| crystal | symmetry | system | functional | remark | result | experiment |
|---|---|---|---|---|---|---|
| Pm-3m HoHg(111) on P63mc BeO(10-10) | - | - | r2SCAN+rVV10 with HSE06 band edges | this method failed a lab check: a barrier's change between two metals on one substrate; 4f levels left out | n-SBH 4.18 eV; p-SBH 5.41 eV | - |
| La2CoCuAu | Cmcm | - | DFT (r2SCAN) | - | abs(C_Q) for Co 10.8 MHz; highest-frequency Co NQR line 2.28 MHz; principal EFG component V_zz at the Cu site 4.78 ×10²¹ V/m²; η of the EFG at Cu 0.12; abs(C_Q) for Cu 25.4 MHz; highest-frequency Cu NQR line 12.8 MHz | - |
| tetragonal Mn7GeN2 | P4/mmm, #123 | - | r2SCAN + SOC | - | magnetocrystalline anisotropy constant -0.83 MJ/m³; E_MCA -0.094 meV per magnetic atom; spin-only saturation magnetization μ₀M_s 0.24 T | - |
| monoclinic PdCuF4 | Pc, #7 | - | DFT (r2SCAN) | - | net magnetic moment μ 0.00 Bohr magnetons per atom | - |
| Ga0.8125Al0.1875N/Ga0.25Al0.75N heterojunction grown on Ga0.8125Al0.1875N(10−10) | - | - | HSE06 + SOC | this method failed a lab check: barrier for holes | valence band step from Ga0.25Al0.75N to Ga0.8125Al0.1875N 0.429 eV | - |
| monoclinic YbP5 | P21, #4 | - | DFT (r2SCAN) | - | Pugh's ductility index (B/G) 1.41; longitudinal wave speed c_L 4.88 km/s; speed of sound (transverse waves) 2.94 km/s; Debye velocity 3.26 km/s; Debye temperature 357 K; minimum lattice thermal conductivity κ_min 0.81 W/(m K) | - |
| TaBe | Cmcm | - | DFT (r2SCAN) | - | reflectivity at 450 nm 37 %; reflectivity at 550 nm 37 %; reflectivity at 633 nm 45 %; reflectivity at 650 nm 47 % | - |
| triclinic C26H28CdN4O8 | P-1, #2 | - | r2SCAN + SOC | - | hole-band spin splitting 0.00 meV; linear spin-splitting coefficient for holes 0.00 eV Å; conduction-electron spin splitting 0.00 meV; CB spin-splitting coefficient α 0.00 eV Å | - |
| rhombohedral Cr3Ag2SbS8 | R-3m, #166 | - | DFT (r2SCAN) | - | pressure coefficient of the band gap dE_g/dP 5.5 meV/GPa; calculated volume deformation potential of the band gap a_V -0.45 eV; calculated logarithmic volume derivative of the minimum direct bandgap -0.45 eV; normalized volume derivative of the magnetic moment, (V/M)(dM/dV) 0.50; bulk modulus −V(∂P/∂V) 82.9 GPa | - |
| triclinic CoRu5Nb2Ta2 | P-1, #2 | - | DFT-PBEsol | doubtful: it relaxed to a cell whose proportions differ from the given one's by over 8% | volume 14.8 Å³ per atom | - |
| BaAg9In2 | R-3m | - | DFT (r2SCAN) | - | number of 5p electrons per indium atom in filled states 2.3; band center ε_5p − E_F of occupied In states -2.73 eV | - |
| AuSc3O6 | Pbca | - | hybrid DFT (HSE06) | - | calculated min. direct gap 2.58 eV | - |
| FeSeO4 | Pnma | - | r2SCAN+U | - | largest on-site spin moment (sphere-integrated) 3.43 μB; avg. spin splitting (VBM − 1 eV to VBM) 0.004 eV; average spin splitting within 1 eV above the conduction band minimum 0.045 eV; relative energy of the lowest-lying non-altermagnetic spin structure (lowest altermagnet taken as zero) 2.0 meV per magnetic atom | - |
| orthorhombic Al2Ba3Si2 | Immm, #71 | neutral v_Al, aluminum chemical potential at its upper limit | DFT (r2SCAN) | - | E_f 1.61 eV | - |
| orthorhombic SnCdCu2Te2S2 | Fmm2, #42 | Mg_Cu | r2SCAN+rVV10 with HSE06 band edges | - | (+/0) defect level above the top of the valence band 0.55 eV; (+/0) defect level below the bottom of the conduction band 0.01 eV | - |
| L12 FePt3 | Pm-3m | +1.6% biaxial strain in the (001) plane | PET-OMat-S (machine-learned potential) | not the ground state | volume 15.1 Å³ per atom | unstrained FePt3 (Pm-3m): volume 14.42 Å³/atom (diffraction) |